Computed values

Mn2C in Pnnm
functional: CHGNet 0.3.0 (machine-learned potential)
mean atomic volume: 9.9 Å^3/atom

NbGa2Al in I4/mmm
functional: DFT-r2SCAN
unscreened plasma frequency: 1.87 eV
root-mean-square Fermi velocity: 3.86 ×10⁵ m/s
λ × ρ0: 59.5 ×10⁻¹⁶ Ω m²
lowest free-carrier plasma energy: 1.32 eV
ħω_p (max): 2.64 eV
electrical resistivity times electron mean free path (ρ·λ) for transport along the best axis: 31.1 ×10⁻¹⁶ Ω m²

MnGe2O6 in Pbcn, #60
functional: DFT-HSE06
computed Eg^dir: 3.38 eV
computed band gap in the presence of spin-orbit coupling: 3.26 eV

K2Pa(PO4)2 in P-3, #147
functional: DFT-r2SCAN
computed band gap: 1.58 eV

KInSe2 in C2/c
functional: r2SCAN+rVV10
mean atomic volume: 31.2 Å^3/atom
measured: volume 31.17 Å³/atom (diffraction)

InPb in Fddd, #70
functional: MACE-MPA-0 (machine-learned potential)
mean atomic volume: 29.6 Å^3/atom

BaLaCuSe2S in Cmcm, #63
functional: r2SCAN+rVV10
S rms displacement from equilibrium along a, ⟨u_a²⟩^(1/2), at 298 K: 0.095 Å
b-axis RMS displacement of S at 298 K: 0.099 Å
r.m.s. amplitude of thermal vibration of S along the c-axis at T = 298 K: 0.082 Å

Cs2LiVS4 in Fddd, at 300 K
functional: r2SCAN+rVV10
phonon thermal conductivity along the a axis: 0.87 W/(m·K)
κL along b: 0.40 W/(m·K)
lattice thermal conductivity κl in the c direction: 0.43 W/(m·K)

ScHfTaO6 in P-31c, #163, -0.75% isotropic strain within the (0001) plane
functional: DFT-HSE06
computed min. direct gap: 5.455 eV
E(ε) − E(0): 1.897 meV atom⁻¹
direction-averaged in-plane stress σip (positive for tension): -3.174 GPa

Sr4GeSe5 in I4, on the lattice of Ca4GeSe5
functional: DFT-HSE06
computed band gap: 2.44 eV

Y2PtGeRu2O12 in P312, #149
functional: r2SCAN+rVV10
magnetization M: 0.00 Bohr magnetons per atom

R-3m NaHoS2(0001) on F-43m GaAs(111)B, fit 2
functional: r2SCAN+rVV10
ideal work of separation (W_sep): 0.801 J/m²
closest atomic contact across the interface: 2.29 Å
interfacial dipole shift: -2.69 eV

Y8CAs3Te4 in R-3m, #166
functional: r2SCAN+rVV10
average Bader volume of Y: 16.0 Å^3
average Bader volume of C: 24.3 Å^3
average Bader volume of As: 33.1 Å^3
average Bader volume of Te: 39.3 Å^3

Ag3AuSe2 in R32, #155
functional: DFT-HSE06
computed min. direct gap: 2.123 eV
measured: Ag3AuSe2 (I4132): band gap 0.9 eV (powder, diffuse reflectance)

BaAu2P4 in Fddd, #70, V_P center, in the growth regime where the defect forms most readily
functional: r2SCAN with HSE06 band edges
ΔHf (EF = E_VBM + Eg/2): 1.51 eV

monoclinic YTaO4(010) on tetragonal MgF2(100)
functional: r2SCAN+rVV10
ideal work of separation (W_sep): 1.43 J/m²
closest atomic contact across the interface: 2.08 Å
interfacial dipole shift: -0.73 eV

non-crystalline germanium-tellurium-selenium (23 at.% Ge, 38 at.% Te and 39 at.% Se)
functional: r2SCAN+rVV10
remark: a learned potential made the glass; its conductivities tend to be high
Cahill-Watson-Pohl minimum thermal conductivity at room temperature: 0.24 W/(m·K)
Cahill–Pohl κ_min(T → ∞): 0.24 W/(m·K)
longitudinal sound velocity: 2.16 km/s
transverse sound velocity: 1.17 km/s

Mg3Cu2AgIn3 in P-62m, #189
functional: DFT-r2SCAN
absorption cross section per particle volume (C_abs/V) for a small sphere immersed in water, 400 to 700 nm: 7.6 μm²/μm³
absorption cross section per particle volume (C_abs/V) for a small sphere immersed in water, 700 to 1350 nm: 2.9 μm²/μm³

Fe2Ni7 in P-62m, #189, -2.4% isotropic strain within the (10-10) plane
functional: DFT-r2SCAN
magnetization M: 1.15 Bohr magnetons per atom

TlAs2O6 in P-31m
functional: DFT-r2SCAN
electron DOS effective mass: 0.29 m_e
Nc at room temperature: 3.9e+18 cm^-3
energy offset of the second conduction band from the first: 2.68 eV
hole effective mass mp*: 1.7 m_e
hole DOS mass mdh: 4.1 m_e
effective valence band density of states (300 K): 2.1e+20 cm^-3

LaAu2GaAl4 in P4/nmm, #129
functional: DFT-r2SCAN
average partial charge on lanthanum by Bader partitioning: 1.54 e
average partial charge on gold by Bader partitioning: -3.21 e
average partial charge on gallium by Bader partitioning: -1.52 e
average partial charge on aluminum by Bader partitioning: 1.60 e

BaZn2Sb2 in Pnma, #62, neutral V_Ba center, barium-rich environment
functional: r2SCAN+rVV10
formation energy before geometry optimization: 3.58 eV

CaAgSb in P-62m, #189
functional: DFT-r2SCAN
real part ε1 of the complex permittivity for 633 nm light: 21
imaginary part of the dielectric function at 633 nm: 11

W4SiB in P4/mcc, #124
functional: DFT-r2SCAN
remark: metallic, and in good metals electrons carry most of the heat
ratio of bulk modulus to shear modulus: 1.97
longitudinal wave velocity: 5.77 km/s
speed of sound (transverse waves): 3.17 km/s
average acoustic velocity: 3.54 km/s
θD: 444 K
minimum phonon thermal conductivity: 1.2 W/(m·K)

Sc5Te2 in Cmcm, #63
functional: DFT-r2SCAN
magnetization M: 0.16 Bohr magnetons per atom

Ba2Au7Al12 in P-6, #174
functional: DFT-r2SCAN
resistivity–mean free path product along the worst axis: 40.6 ×10⁻¹⁶ Ω m²

rhombohedral Ti2O3(01-12) on trigonal Si3N4(10-10)
functional: r2SCAN+rVV10
remark: this method failed a lab check: work of separation
ideal work of separation (W_sep): 2.24 J/m²

fcc Al(111) on orthorhombic MgSiN2(100)
functional: r2SCAN+rVV10
remark: this method failed a lab check: work of separation
ideal work of separation (W_sep): 1.81 J/m²

Fe(BF4)3 in P6_3/m, #176
functional: r2SCAN+U+rVV10
elastic shear modulus: 15.9 GPa
Young's modulus E: 40.0 GPa
transverse contraction ratio: 0.26
density: 2.96 g/cm3
hydrostatic bulk modulus: 16.8 GPa
universal anisotropy factor AU: 6.4

ordered As2S1.5Te1.5, isolated sheet
functional: HSE06@PBE
remark: doubtful
electron affinity (EA): 4.81 eV

CuPdF4 in P2_1/c, #14
functional: r2SCAN and HSE06
max. polar LO freq.: 626 1/cm

CsLaZnTe3 in Cmcm, #63
functional: DFT-r2SCAN
density: 5.02 g/cm3
decomposition energy (negative if stable): -4 meV atom⁻¹
cohesive energy: 3.52 eV atom⁻¹
measured: density 5.248 g/cm³ (orthorhombic, 153 K, calculated from X-ray cell)